Compound & Symmetry & System & Theory & Remark & Result & measured \\
\hline
BaMg$_2$O$_3$ & Immm & -2.25% biaxial strain in the (010) plane & DFT-PBEsol & - & volume per atom 12.8 A^3/atom & - \\
FO$_4$Rb$_3$ & Immm & - & DFT-r2SCAN & - & incompressibility 24 GPa & - \\
GeNa$_4$SnZn$_2$ & Amm2 & - & DFT-r2SCAN & - & V$_{zz}$ at the Ge nucleus -0.94 ×10²¹ V/m²; asymmetry parameter η of the Ge EFG tensor 0.48; absolute value of the nuclear quadrupole coupling constant of germanium 4.47 MHz; highest zero-field quadrupole resonance frequency of the Ge nuclei 0.731 MHz & - \\
GaAs (110) with a LaGa$_2$ overlayer & - & - & DFT-r2SCAN & - & energy per unit interface area 0.36 J/m2 & - \\
Cs$_3$KO$_4$STe & Pmc2$_1$ & - & DFT-HSE06 & - & calculated bandgap energy 3.22 eV & - \\
O$_7$Sr$_3$TaTi & Imm2 & - & r²SCAN+U & - & ρ × λ (worst axis) 845 ×10⁻¹⁶ Ω m²; spin polarisation of the current 35 % & - \\
AgPt$_2$Y & I4/mmm & - & DFT-r2SCAN & - & phonon resistivity ρ$_{ph}$ perpendicular to c at room temperature 8.862 μΩ cm; e-ph resistivity at room temperature (I ∥ c) 8.858 μΩ cm; λ$_{ep}$ 0.179; electronic MFP λ$_e$ (T = 300 K) 20.53 nm & - \\
InMg$_2$Pt$_3$ & Cmmm & - & DFT-r2SCAN & - & incompressibility 151 GPa & - \\
HgNaO$_4$Os & Cmcm & - & r²SCAN+rVV10 shifted to the HSE06 gap & - & calculated onset–gap separation (E$_{onset}$ − E$_{gap}$) 0.54 eV; absorption threshold for vertical transitions at α = 10 μm⁻¹ 3.93 eV; direct contribution to the absorption coefficient at 589 nm 2.2 per μm; theoretical maximum power conversion efficiency of a 0.5 μm thick solar cell from direct absorption 13.1 % & - \\
N$_3$ScW & C2/c & ion: Cu, by: interstitial, directions: 1 & a learned potential (on structures that it relaxed and DFT didn't) & - & copper interstitial migration energy along the most favorable pathway (machine-learning potential) 0.74 eV & - \\
Y3Ru0.75Rh0.25 & Pnma & random alloy & DFT-r2SCAN & - & formation energy per atom -0.35 eV per atom & - \\
Mg$_4$O$_5$Zn & C2/m & at 600 K & DFT-r2SCAN & - & lattice thermal conductivity (k$_L$) 7.8 W m⁻¹ K⁻¹; lattice contribution to thermal conductivity in the isotopically pure limit 7.9 W m⁻¹ K⁻¹; lattice thermal conductivity κ$_L$ for 100 nm grains 5.8 W m⁻¹ K⁻¹; thermal diffusivity of the lattice 1.9 mm²/s; C$_V$ 4.10 MJ/(m³ K); heat-capacity-weighted mean anharmonic linewidth relative to frequency (%) 3.5 & - \\
Be$_6$Co$_8$NaSi$_2$Sr$_2$ & P4/mmm & - & DFT-r2SCAN & - & shear modulus G 33 GPa; Young's modulus E 79 GPa & - \\
NbPt$_2$Se$_6$ & C2/m & - & r²SCAN+D3(BJ) & - & DOS near E$_F$ (about ±0.2 eV) 0.503 states/eV per atom & - \\
Tl3Y2NpS6 & C2/m & - & r²SCAN+rVV10 & - & average atomic basin volume of thallium from Bader analysis 29.7 Å^3; average atomic basin volume of yttrium from Bader analysis 14.6 Å^3; average atomic basin volume of neptunium from Bader analysis 20.8 Å^3; average atomic basin volume of sulfur from Bader analysis 29.3 Å^3 & - \\
BiIn$_3$S$_4$ & Cc & - & r²SCAN+rVV10 and r²SCAN & signs depend on the cell's orientation & piezoelectric coefficient e11 -0.33 C/m2; piezoelectric coefficient e12 -0.05 C/m2; piezoelectric coefficient e13 -0.34 C/m2; piezoelectric coefficient e15 -0.09 C/m2; piezoelectric coefficient e24 0.45 C/m2; piezoelectric coefficient e26 -0.15 C/m2 & - \\
Tl (0001) bonded to PbF$_2$ (111) & - & - & r²SCAN+rVV10 & this method failed a lab check: a work of adhesion's change between two substrates & ideal work of separation 0.40 J/m2; work of adhesion W$_{ad}$ (at most 2γ_metal) 0.40 J/m2; contact angle θ 98 deg & - \\
amorphous As29Ge16Si13Te42 & - & - & r²SCAN+rVV10 & a learned potential made the glass; this method failed its lab check; its conductivities tend to be low & κ$_{AF}$ at 600 K 0.131 W m⁻¹ K⁻¹ & - \\
inverse spinel Al$_2$NiO$_4$ & P4$_1$22 & - & r²SCAN+U & without LO-TO splitting & ω$_{max}$(Γ) 801 cm⁻¹ & Al2NiO4 (alloy, Fd-3m): highest zone-centre phonon 748 cm⁻¹ (nanostructure, Raman) \\
C$_{12}$H$_{20}$O$_5$ & C2 & - & r²SCAN+rVV10 & - & conduction-band effective mass at 7° from the normal to the (001) plane 3.6 m₀; effective electron mass in the b direction 6.2 m₀ & - \\
TaNS & C2/m & - & DFT-PBEsol & doubtful: it relaxed to a cell whose proportions differ from the given one's by over 8% & volume per atom 18.7 A^3/atom & - \\
RuSe$_4$W$_2$ & P-1 & - & DFT-r2SCAN & - & E$_{hull}$ 0.0 meV atom⁻¹; E$_{coh}$ 5.17 eV per atom; mass density 8.56 g/cm3; energy of formation including the spin-orbit interaction -0.528 eV per atom & - \\
Pb$_2$Se$_2$SnTe & P-3m1 & +4.5% biaxial strain in the (10-10) plane, other dimensions held & rev-vdW-DF2 & - & frequency of the lowest Γ-point optical mode (negative values denote imaginary frequencies) -63.78 cm⁻¹ & - \\
BaTe$_3$ & P-42$_1$m & F$_\text{Te}$, site 4e at 0.2 0.7 0.5 & r²SCAN+rVV10 with HSE06 band edges & - & donor level (1+/0) above E$_v$ 0.52 eV; donor level (1+/0) below E$_c$ 0.98 eV; acceptor level (0/1-) above E$_v$ 0.55 eV; acceptor level (0/1-) below E$_c$ 0.94 eV & - \\